r2SCAN with HSE06 band edges run on ScIr on AlN(0001) (remark: this method failed its lab check) finished: ΦBn = 2.39 eV, ΦBp = 3.22 eV
r2SCAN+rVV10 run on tetragonal Sn(110) on top of orthorhombic Bi2S3(100) finished: minimum atom–atom distance between film and substrate = 2.67 Å
DFT-r2SCAN run on cubic pyrochlore Cd2Re2O7 finished: lightness (L*) = 42, a* = 15, CIE b* = -9, chroma (C*ab) = 18
r2SCAN+DMFT at 600 K with a fixed double counting run on Y12MnCo4Pb (space group Immm, no. 71), double counting: fixed, bands: r2scan, kelvin: 600 finished: magnetic-ion character at the poorer band edge in DMFT, set to 0 if gapless or if a wide band determines the gap = 0.00 %
SOGGA run on CdHgZn8Se6Te4 (space group C2, no. 5) finished: formation energy per atom = -0.44 eV/atom
r2SCAN+rVV10 run on CoOs(NH3)6(SCN)6 (space group P-1, no. 2) finished: electric field gradient (EFG) Vzz at cobalt nuclei = -1.03 ×10²¹ V/m², asymmetry parameter of the electric field gradient at Co = 0.52, magnitude of the Co quadrupole coupling constant = 10.5 MHz, highest Co NQR frequency = 2.18 MHz
DFT (LDA) run on B2NP (space group P-4m2, no. 115) finished: hole effective mass mh* harmonically averaged over directions = 0.279 m_0
PET-MAD-S 1.6 (machine-learned potential) run on Cs2KAc3Te6 (space group C2/m) finished: G_VRH = 14.46 GPa, Young's modulus E in the Hill approximation = 35.81 GPa, highest Γ-point phonon frequency of the simulation cell = 111.8 cm-1, CsAcTe2–KAcTe2 mixing energy (R-3m endmembers as reference) = 9.639 meV/atom, Poisson's ratio (Voigt–Reuss–Hill average) = 0.239, longitudinal sound speed in the polycrystalline material = 2.764 km s⁻¹
r2SCAN+rVV10 run on Fr2La6N2Te7 (space group C2/m, no. 12) finished: formation energy per atom = -1.80 eV/atom
DFT-r2SCAN run on HfAlC (space group P63mc) finished: D_calc = 8.77 g/cm3, energy relative to competing phases = 317 meV/atom, cohesive energy = 6.28 eV/atom, total DOS at the Fermi energy = 0.65 per eV per atom
DFT-r2SCAN run on WRu4Al3 (space group I4/mmm) finished: density of states at the Fermi energy = 0.26 per eV per atom
DFT-r2SCAN run on LaAcCoAlO6 (space group P4_2/mmc, no. 131) finished: D_calc = 8.15 g/cm3, energy relative to competing phases = 6 meV/atom, cohesive energy = 6.35 eV/atom
DFT-r2SCAN run on Pd7Al3 (space group P-1, no. 2), indium substituting for aluminum (10-fold site), 1/9 substitution finished: unit-cell parameter a = 4.081 Å, b lattice parameter = 5.439 Å, cell length c = 7.125 Å, average nearest-neighbor distance at the 10-coordinate dopant site = 2.727 Å, per-atom volume change ΔV/V0 = 1.647 %
DFT-r2SCAN run on Rb2SeCl4IBr (space group I4mm, no. 107), (110) plane strained biaxially by +2.4%, remaining dimensions unchanged (remark: without LO-TO splitting) finished: top zone-centre optical mode = 261 cm-1
DFT-r2SCAN run on RhPO4 (space group Imma, no. 74) finished: calculated energy gap = 1.51 eV
DFT-r2SCAN run on Ti3N2S (space group P6_3/mmc, no. 194) (remark: metallic, and in good metals electrons carry most of the heat) finished: ratio of bulk modulus to shear modulus = 1.43, longitudinal acoustic velocity = 9.26 km s⁻¹, shear wave velocity = 5.57 km s⁻¹, average sound velocity = 6.16 km s⁻¹, Debye temperature = 822 K, theoretical minimum κL = 2.3 W m⁻¹ K⁻¹
rVV10 run on hexagonal P4O10 (space group R3c, no. 161) finished: unit-cell parameter a = 10.000 Å, cell length c = 13.539 Å; vs expt.: a = 10.2, c = 13.5 Å (diffraction)
DFT-r2SCAN run on Ti2Ag3 (space group P4/nmm, no. 129) finished: formation energy per atom = 0.02 eV/atom
DFT-r2SCAN run on BaRuO4 (space group P21/c) finished: calculated energy gap = 1.19 eV
DFT-r2SCAN run on double perovskite Sr2GdRuO6, calculated at 600 K finished: 3rd-order/2nd-order force ratio in percent for thermal displacements with classical statistics = 21, percent 4-phonon contribution to τ⁻¹ of heat-carrying phonons = 18, tunnelling contribution as a percentage of thermal conductivity = 32
DFT-r2SCAN run on NiCu8Ge3 (space group P6_3, no. 173) finished: cell volume per atom = 12.8 A^3/atom
r2SCAN+rVV10 run on hexagonal CdSe(10-10) on top of hexagonal CdS(10-10) finished: work per unit area to separate the interface into two free surfaces = 0.987 J/m², minimum atom–atom distance between film and substrate = 2.53 Å, potential step due to the interface dipole = 0.0742 eV
DFT-r2SCAN run on TlScS2 (space group P6_3/mmc, no. 194), calculated at 300 K finished: median mean free path of heat-carrying phonons = 5.1 nm, thermal-conductivity-weighted median phonon group velocity = 2.5 km s⁻¹, median relaxation time τ of the heat carriers = 1.9 ps
r2SCAN+U run on Cr3(PO4)2 (space group P21/c) finished: electron effective mass for density of states calculations = 15 m_0, CB effective density of states at 300 K = 1.4e+21 per cm³, separation between the lowest conduction band and the next one of the same spin = 0.00 eV, hole eff. mass = 20 m_0, hole density-of-states effective mass = 13 m_0, effective valence band density of states (300 K) = 1.2e+21 per cm³
r2SCAN with HSE06 band edges run on Cu2ZnSnSeS3 (space group P1, no. 1), aluminum substituting for zinc, under the most favorable growth conditions for the defect finished: formation energy E_f of the defect with charge +1 for a Fermi level at the top of the valence band = -0.07 eV, formation energy E_f of the defect with charge 0 for a Fermi level at the top of the valence band = 1.08 eV
r2SCAN+rVV10 shifted to the HSE06 gap run on MgCd3Br8 (space group R-3m, no. 166) finished: direct absorption edge (α = 1 μm⁻¹) = 4.39 eV, calculated E_onset − Eg = 0.22 eV, direct absorption edge (α = 10 μm⁻¹) = 5.11 eV, direct absorption coefficient at 589 nm = 0.00 per μm, limiting efficiency of a 0.5-micrometre-thick solar cell based on the direct absorption spectrum = 0.0 %
DFT-r2SCAN run on MgInO2 (space group Cmmm, no. 65) finished: magnetic moment per atom = 0.00 μB per atom
DFT-r2SCAN run on GaF3 (space group Cmcm) finished: u_rms(Ga) along a at 298 K = 0.072 Å, rms displacement of Ga along the b axis at 298 K = 0.073 Å, Ga c-axis RMS displacement at 298 K = 0.070 Å, u_rms(F) along a at 298 K = 0.104 Å, rms displacement of F along the b axis at 298 K = 0.103 Å, F c-axis RMS displacement at 298 K = 0.102 Å
DFT-r2SCAN run on Ca2AuSi2 (space group C2/m, no. 12) finished: mean Bader atomic volume of calcium = 14.2 Å^3, mean Bader atomic volume of gold = 29.2 Å^3, mean Bader atomic volume of silicon = 27.0 Å^3
r2SCAN+rVV10 run on Cu3GeO4 (space group Cmcm, no. 63) finished: K0 = 69 GPa
r2SCAN with spin–orbit coupling run on HfTi2Ni2Pd2As4 (space group Pm, no. 6) (remark: The undoped crystal's own electrons and holes change the coefficient by 10 μV/K or more up to 10²⁰ per cm³ at 300 K, up to 10²¹ at 600 K and up to 10²¹ at 900 K, and the second set's often at heavier doping and lower temperature too. Those values, of which some even have their sign reversed, hang on the overlap, and on giving electrons and holes the same relaxation time. r2SCAN can close a real gap. HSE06 gives these bands no gap) finished: intrinsic S at 300 K = -6 μV K⁻¹, intrinsic S at 600 K = 4 μV K⁻¹, intrinsic S at 900 K = 7 μV K⁻¹
DFT-r2SCAN run on T2-phase Ta5GeB2 (remark: metallic, and in good metals electrons carry most of the heat) finished: ratio of bulk modulus to shear modulus = 1.49, longitudinal acoustic velocity = 5.68 km s⁻¹, shear wave velocity = 3.38 km s⁻¹, average sound velocity = 3.74 km s⁻¹, Debye temperature = 461 K, theoretical minimum κL = 1.2 W m⁻¹ K⁻¹; vs expt.: Debye temperature = 348 K (calorimetric, low-temperature heat capacity)